Calculated properties

r2SCAN meta-GGA run on Ge(PO4)F [Pnma], at 300 K finished: median free path of the heat carriers = 33 nm, median group velocity of heat-carrying phonons = 3.6 km s⁻¹, median phonon scattering time for heat-carrying modes = 7.8 ps
r2SCAN meta-GGA run on Mg2B24C [P-4n2] finished: percent change in lattice parameter a per 1% change in volume = 0.33, percent c-axis strain at 1% volumetric strain = 0.35
r2SCAN+D3(BJ) run on trigonal Se (remark: doubtful: it relaxed to a cell whose proportions differ from the given one's by over 8%) finished: lowest ω_opt(Γ) (< 0 if imaginary) = 106.5 cm-1
HSE06 hybrid DFT run on SnV2O6 [C2/c], with the lattice vectors of SnNb2O6 finished: calculated min. direct gap = 1.760 eV
r2SCAN+U shifted to the HSE06 gap run on GdCrVO6 [Cc] finished: refractive index at 589 nm at 10° to the c axis = 2.35, index of refraction along b at a wavelength of 589 nm = 2.52, index of refraction at 589 nm approximately perpendicular to the bc-plane = 2.68
r2SCAN meta-GGA run on AgAuZn2 [Fm-3m] finished: volume = 15.5 A^3/atom [experimental value: volume 15.60 Å³/atom (diffraction)]
mBEEF run on TaZrMoS6 [P3m1] finished: density of electronic states g(E) within roughly 0.2 eV on either side of the Fermi level = 0.366 states/eV per atom
r2SCAN meta-GGA run on MgPt2Sn2 [C2/m] finished: interband imaginary permittivity ε″ at 0.5 eV = 23, interband imaginary permittivity ε″ at 0.75 eV = 17, interband imaginary permittivity ε″ at 1 eV = 18, interband imaginary permittivity ε″ at 1.25 eV = 23, interband imaginary permittivity ε″ at 1.5 eV = 25, interband imaginary permittivity ε″ at 2 eV = 17
r2SCAN+U+rVV10 run on VI2Br [Amm2] finished: magnitude of m_s(V) with SOC = 1.86 μB
DFT (PBEsol) run on Ti2WAl [P4/mmm], (110) slab, film thickness 6.8 Å finished: work function Φ = 4.64 eV
r2SCAN meta-GGA run on Y7Ru2Se2 [Imm2] finished: logarithmic volume derivative of the magnetic moment = 1.71, incompressibility K = 69.2 GPa
r2SCAN+rVV10 run on orthorhombic Cu2GeTe3(010) on cubic AlAs(100) (remark: this method failed a lab check: work of separation) finished: work of separation per unit area = 1.38 J m-2
r2SCAN meta-GGA run on ordered Mo2In0.5Ga0.5C [P-6m2] finished: unscreened plasma energy of the conduction electrons = 4.65 eV, lowest principal unscreened plasma frequency = 1.81 eV, energy of the lowest plasmon mode = 19.37 eV, opaque-surface solar absorptance α_sol = 44 %, visible transmittance T_vis at a film thickness of 10 nm = 30 %, spectral width of the hyperbolic regime = 0.00 eV
r2SCAN+rVV10 run on C14H10O2 [P-1] finished: hull distance = 187 meV atom⁻¹, cohesive energy E_c = 5.40 eV atom⁻¹, density ρ = 1.45 g/cc
DFT (PBEsol) run on YAlO3 [R32] (remark: without LO-TO splitting) finished: highest-frequency Γ mode without LO–TO splitting = 694 cm-1
r2SCAN meta-GGA run on La4AgSiN [Cmcm] finished: plasma frequency ω_p = 0.64 eV, rms band velocity at the Fermi level = 2.18 ×10⁵ m/s, ρλ = 289 ×10⁻¹⁶ Ω m², min. plasma freq. = 0.57 eV, ω_p,max = 0.76 eV, ρλ product along the best axis = 239 ×10⁻¹⁶ Ω m²
r2SCAN meta-GGA run on AgAu2Zn2 [P4/mbm] finished: plasma frequency ω_p = 7.06 eV, rms band velocity at the Fermi level = 11.0 ×10⁵ m/s, ρλ = 11.9 ×10⁻¹⁶ Ω m², min. plasma freq. = 6.72 eV, ω_p,max = 7.69 eV, ρλ product along the best axis = 9.19 ×10⁻¹⁶ Ω m²
r2SCAN meta-GGA run on RbNaPbO3 [Cmcm], (201) slab finished: surface energy = 0.55 J m-2
r2SCAN meta-GGA run on zinc-blende GaP, v_P–Zn_Ga (remark: v_P can rearrange into a lower defect) finished: binding energy of the complex for Zn_Ga^- + v_P^3+ → (Zn_Ga-v_P)^2+ (> 0 is attractive) = 1.38 eV, binding energy of the complex for Zn_Ga^- + v_P^+ → (Zn_Ga-v_P)^0 (> 0 is attractive) = 0.80 eV, binding energy of the complex for Zn_Ga^- + v_P^0 → (Zn_Ga-v_P)^- (> 0 is attractive) = 0.58 eV, binding energy of the complex for Zn_Ga^- + v_P^- → (Zn_Ga-v_P)^2- (> 0 is attractive) = -0.06 eV
r2SCAN with spin–orbit coupling run on Ba6SnNb4O18 [R-3m], electrons finished: Seebeck coefficient (1e+18 cm⁻³ doping, 600 K) = -816 μV/K, Seebeck coefficient (1e+19 cm⁻³ doping, 600 K) = -617 μV/K, Seebeck coefficient (1e+20 cm⁻³ doping, 600 K) = -419 μV/K, Seebeck coefficient (1e+21 cm⁻³ doping, 600 K) = -221 μV/K
r2SCAN meta-GGA run on NaSm3SiS7 [P6_3], (10-10) slab, outermost layer half a plane of Na, subsurface S, from the bulk band edges (remark: 4f levels left out) finished: valence band maximum below the vacuum level = 4.20 eV
GAM run on MnRe3Ga4Si4 [I4mm], +3% uniaxial strain parallel to [110] finished: lowest ω_opt(Γ) (< 0 if imaginary) = 124.9 cm-1
r2SCAN meta-GGA run on HfMn4Al8 [I4/mmm] finished: DOS at the Fermi level (SOC included) = 0.47 per eV per atom, atomization energy per atom with SOC = 3.98 eV atom⁻¹
HSE06 hybrid DFT run on HfTaSi2C4 [P3m1] finished: formation energy from the elements = -0.06 eV atom⁻¹